monoclinic Ga$_{2}$Se$_{3}$ by rev-vdW-DF2 → atomic volume 25.1 Å³ per atom [experiment: volume 24.56 Å³/atom (diffraction)]
rock salt ScSe, (111) biaxial strain, ε = -1.5% by DFT-r2SCAN → atomic volume 20.2 Å³ per atom [experiment: unstrained ScSe (Fm-3m): volume 20.09 Å³/atom (diffraction)]
demicheleite-(Cl) (BiSCl) in Pnma by r²SCAN+rVV10 → atomic volume 25.7 Å³ per atom [experiment: volume 25.79 Å³/atom (diffraction)]
Ca$_{3}$Mg in P6$_{3}$/mmc by DFT-r2SCAN → atomic volume 36.8 Å³ per atom
In$_{2}$S$_{3}$ in Cc, -3% strain applied along the [010] axis by DFT-HSE06 → atomic volume 26.7 Å³ per atom [experiment: unstrained In2S3 (R-3c): volume 21.83 Å³/atom (diffraction)]
ordered Cd$_{0.75}$Zn$_{0.25}$S in I$\bar{4}$2m by DFT-r2SCAN → atomic volume 23.8 Å³ per atom
MgIr$_{2}$Sn$_{2}$ in P$\bar{3}$m1 by DFT-r2SCAN → atomic volume 18.8 Å³ per atom
La$_{2}$Pt$_{4}$GaGe$_{3}$ in P$\bar{4}$m2 by DFT-r2SCAN → atomic volume 19.5 Å³ per atom